Q: What does r2SCAN+U give for FeV$_2$O$_6$ (space group No. 12) (at 600 K)?
A: The lattice thermal conductivity (a) is 2.3 W/(m K), the lattice thermal conductivity (b) is 4.1 W/(m K) and the lattice thermal conductivity (c) is 2.1 W/(m K).

Task: estimate the r2SCAN+SOC result for SrCdZn2In (space group Imm2).
Answer: density of states within about 0.2 eV of the Fermi level 0.436 states/eV per atom

Q: What does HSE06 give for 1T-NbTe$_2$?
A: The calculated band gap is 0.00 eV.
Measurements on NbTe2 (C2/m) find a band gap of 0 eV (a metal, no gap).

Q: What does the study of doping limits (r2SCAN, against HSE06's band edges) give for chalcopyrite CuBSe2 (space group I-42d)?
A: The n-type doping limit below the conduction-band bottom is 1.86 eV, the p-type doping limit above the valence-band top is -1.03 eV and the higher doping limit is 1.86 eV.

Q: What does r2SCAN give for Rb4GeO4 (space group P21/c)?
A: The elastic constant (C46) is 0.1 GPa.

Q: What does r2SCAN give for the (10-14) surface of ZrFe3 (space group R-3m)?
A: The surface energy is 2.50 J/m2.

Task: estimate the r2SCAN+rVV10 result for Ba$_6$AuAs$_2$ (space group No. 12).
Answer: states at Fermi level with spin-orbit coupling 0.43 per eV per atom

Q: What does r2SCAN+rVV10 give for a (110)-oriented surface of C$_6$O$_2$N$_4$F$_6$ (space group No. 14)?
A: The surface energy is 0.14 J/m2.

Task: estimate the rVV10 result for MgVI4 (space group R-3m) (+3.6% uniaxial strain along [11-20]).
Answer: net moment 0.50 μB/atom

Task: estimate the r2SCAN result for a neutral silver vacancy in BaAg$_2$SnS$_4$ (space group No. 23).
Answer: change of the net moment by a vacancy 0.00 μB

Task: estimate the r2SCAN + spin-orbit coupling result for mobile holes (h⁺) in BaTeF$_6$ (space group No. 43) (remark: The holes are so heavy that they may hop rather than move in bands, which the calculation assumes).
Answer: Seebeck coefficient at 300 K (doping 1e+18 per cm³) 768 μV/K, Seebeck coefficient at 300 K (doping 1e+19 per cm³) 570 μV/K, Seebeck coefficient at 300 K (doping 1e+20 per cm³) 371 μV/K and Seebeck coefficient at 300 K (doping 1e+21 per cm³) 171 μV/K

Task: estimate the r2SCAN+rVV10 result for the face-centered cubic Al(100)/TiAl3-type NbGa$_3$(001) interface.
Answer: work of separation 2.82 J/m², shortest distance across 2.58 Å and contact potential 0.00 eV

Task: estimate the r2SCAN result for Zr$_4$Pd$_3$Au (space group No. 6).
Answer: volume 19.4 Å³/atom

Q: What does r2SCAN + spin-orbit coupling give for BaVN$_2$ (space group No. 64) (remark: The undoped crystal's own electrons and holes change the coefficient by 10 μV/K or more up to 10¹⁸ per cm³ at 300 K, up to 10²⁰ at 600 K and up to 10²¹ at 900 K, and the second set's often at heavier doping and lower temperature too. Those values, of which some even have their sign reversed, hang on the gap, and on giving electrons and holes the same relaxation time. r2SCAN usually makes a gap too narrow)?
A: The undoped conductivity over relaxation time (a, 300 K) is 0.011 ×10¹⁸ per Ω m s, the undoped conductivity over relaxation time (a, 600 K) is 0.64 ×10¹⁸ per Ω m s, the undoped conductivity over relaxation time (a, 900 K) is 3.1 ×10¹⁸ per Ω m s, the undoped conductivity over relaxation time (b, 300 K) is 0.0065 ×10¹⁸ per Ω m s, the undoped conductivity over relaxation time (b, 600 K) is 0.35 ×10¹⁸ per Ω m s and the undoped conductivity over relaxation time (b, 900 K) is 1.3 ×10¹⁸ per Ω m s.

Q: What does r2SCAN give for TlAlV2O8 (space group C2/m)?
A: The bulk modulus is 94 GPa.

Task: estimate the HSE06 + spin-orbit coupling result for electrons in the conduction band of luzonite-type In$_3$GaAs$_4$ (space group No. 215).
Answer: highest power factor over relaxation time (with a coefficient of at least 100 microvolt per K, 900 K) 3.7 ×10¹⁰ W/(m K² s)